Computed values

Calculations on TaMo₃ (P4/mmm) with r2SCAN yield a formation energy per atom of -0.13 eV per atom.

Calculations on Fe(CN)2 (C2/m) with r2SCAN yield a ρ of 2.61 g cm⁻³, an energy above the convex hull of competing phases of 655 meV/atom and an E_coh per atom of 5.30 eV per atom. Experimentally, Fe(CN)2 (amorphous) has a density of 1.601 g/cm³ (298 K).

With r2SCAN, we obtain for fluorite-type CoSi₂ (Fm-3m) (+0.75% strain applied along the [001] axis) a room-temperature resistivity of 9.0 μΩ-cm. In experiments on unstrained CoSi2 (fluorite, Fm-3m), the resistivity is 15 μΩ cm (298 K, approximate).

With MEAM (force field), we obtain for Mo (Im-3m) (pressure: 15 GPa) a volume per atom of 14.8 Å³/atom. In the lab, Mo (Im-3m) at ambient pressure shows a volume of 15.57 Å³/atom (diffraction).

With DD-r2SCANH with spin-orbit coupling, we obtain for M'-YTaO4 (P2/c) a calculated electronic band gap of 6.63 eV. In the lab, it shows an optical gap of 5.1 eV (at an unstated temperature, from absorption and luminescence, on a powder).

With r2SCAN, we obtain for Ac₄Ge₃ (I-43d) a calculated electronic band gap of 0.00 eV.

With r2SCAN, we obtain for CuIn₂P₅ (I-4) a calculated electronic band gap of 0.66 eV.

With r2SCAN, we obtain for ordered Hf₀.₅Zr₀.₅Re₂ (P-3m1) a formation energy per atom of -0.43 eV per atom.